Within r2SCAN+rVV10, pentahydroborite (CaB2O(OH)6·2H2O) is found to have a formation energy of -1.69 eV/atom.
monoclinic MgCu2SiTe3Se in Cm was studied in LDA, where its formation energy equals -0.28 eV/atom.
MnP-type NiSi was studied in GGA-PBE, where its formation energy equals -0.50 eV/atom. When it is measured, the formation enthalpy is -0.447 eV/atom.
Within r2SCAN+rVV10, La3AsTe6 in Cmc21 is found to have a formation energy of -1.32 eV/atom.
Within r2SCAN+U, triclinic LiCrV(P2O7)2 in P1 is found to have a formation energy of -2.49 eV/atom.
Within r²SCAN, monoclinic CuIn2GaO5 in C2/m is found to have a formation energy of -1.67 eV/atom.
Sr2YbRuO6 in P21/c was studied in r²SCAN, where its formation energy equals -2.64 eV/atom.
hexagonal YC in P-6m2 was studied in optB88-vdW, where its formation energy equals 0.20 eV/atom.
Within r2SCAN+rVV10, B1 YAs is found to have a formation energy of -1.83 eV/atom. Experiment gives it a formation enthalpy of -77.4 kcal/mol (NaCl structure).
Within HSE06, tetragonal TiNiAl2 in P4/mmm (remark: doubtful: it includes the strain energy of another functional's geometry) is found to have a formation energy of -0.62 eV/atom.
La4Co3Ni in Pmm2 was studied in r²SCAN, where its formation energy equals -0.02 eV/atom.
tetragonal Y3HfCu2 in P4/mmm was studied in PET-OMat-S (machine-learned potential), where its formation energy equals -0.10 eV/atom.
monoclinic Rb3NpO4(OH)2·H2O in P2_1/c was studied in r²SCAN, where its formation energy equals -1.90 eV/atom.
rhombohedral VSi4C5 in R3m was studied in GGA-PBEsol, where its formation energy equals -0.10 eV/atom.
Within r2SCAN+rVV10, Rb3AcSc2Te6 in C2/m is found to have a formation energy of -1.54 eV/atom.
Within r²SCAN, hexagonal Hf4GaSnN2 in P-6m2 is found to have a formation energy of -1.15 eV/atom.